YNi2Cu4 (space group I4/mmm); DFT (PBEsol); C33 270.1 GPa; C44 50.35 GPa; Poisson's ratio from the Hill-averaged bulk and shear moduli 0.337; speed of sound (longitudinal, polycrystalline) 5.120 km s⁻¹; polycrystalline transverse sound velocity 2.539 km s⁻¹; θD from elastic constants 360.0 K
Ca2TiPd3As4 (space group P-4m2); r2SCAN+SOC; orbital moment of Ti for c-axis magnetisation 0.001 Bohr magnetons
Zn2As2O7 (space group C2/m); DFT (PBEsol); V/N 11.8 Å3/atom [observed: Zn2As2O7 (C2/c): volume = 12.13 Å³/atom (240 K, diffraction)]
ScPd2Zn (space group P4/mmm); r2SCAN meta-GGA; modulus of rigidity 46.2 GPa; Young's modulus 124 GPa; ν 0.35; calculated density 8.47 g/cc; hydrostatic bulk modulus 135 GPa; universal elastic anisotropy index 2.0
CdZnTe2 (space group R3m); r2SCAN and r2SCAN+rVV10 (remark: signs depend on the cell's orientation); r33 Pockels coefficient -5.97 pm/V; r22 Pockels coefficient 3.63 pm/V; r51 Pockels coefficient 2.50 pm/V; r13 Pockels coefficient 2.30 pm/V
NaErS2 (10-14) (R-3m)/silver zinc tin sulfide (001) (I-42m) heterojunction; r2SCAN+rVV10 with HSE06 band edges (remark: 4f levels left out); band offset VBM(NaErS2) − VBM(Ag2ZnSnS4) -0.406 eV; band offset CBM(NaErS2) − CBM(Ag2ZnSnS4) 1.41 eV
Sr3NiTa2O9 (space group P-3m1); r2SCAN+U; B/G 1.83; longitudinal speed of sound 6.29 km s⁻¹; shear wave velocity 3.53 km s⁻¹; average sound velocity 3.93 km s⁻¹; ΘD 501 K; minimum lattice contribution to the thermal conductivity 1.4 W/(m K)
m-zirconium oxide, Zr-site Sr; PBE0 (remark: the host may rearrange around Sr_Zr(0)); metastable transition level ε(1+/0) measured from the VBM 0.54 eV; metastable transition level ε(0/1-) measured from the VBM 1.90 eV
Ge7C (space group Amm2), -0.8% biaxial strain in the (001) plane; SOGGA; near-Fermi-level density of states (DOS, window half-width ≈ 0.2 eV) 0.132 states/eV per atom; ΔE vs. the undeformed cell 1.094 meV atom⁻¹; ⟨σ∥⟩ (tension positive) -1.092 GPa
Ni2AuSn2 (space group P3m1); BLYP (remark: without LO-TO splitting); highest-frequency Γ mode without LO–TO splitting 196 cm^-1
Zr3Rh4Cu (space group Pmmm); r2SCAN meta-GGA; ωp 4.10 eV; rms Fermi velocity ⟨v_F²⟩^(1/2) 5.58 ×10⁵ m/s; interconnect figure of merit ρλ 17.1 ×10⁻¹⁶ Ω m²; minimum plasma frequency 3.46 eV; maximum plasma frequency 5.00 eV; ρλ along the most favorable axis 11.1 ×10⁻¹⁶ Ω m²
Nb6AlGa (space group Pm-3); MS2; theoretical band-gap energy 0.00 eV
Ba5Si8O21 (space group C2/c), electrons in the conduction band; r2SCAN+SOC; Seebeck coefficient (1e+18 cm⁻³ doping, 900 K) -533 μV/K; Seebeck coefficient (1e+19 cm⁻³ doping, 900 K) -336 μV/K; Seebeck coefficient (1e+20 cm⁻³ doping, 900 K) -150 μV/K
LaAgGa6 (space group P4/mmm); PET-OMAD-S (machine-learned potential); minimum optical phonon frequency ω_min at the Γ point (imaginary modes negative) 15.59 cm^-1
PtPdIn (space group C2/m); r2SCAN meta-GGA; formation energy from the elements -0.53 eV atom⁻¹
KTiCl3 (space group P1); HSE06 hybrid DFT; max. abs. magnetic moment per Ti atom (within atomic spheres) 1.51 Bohr magnetons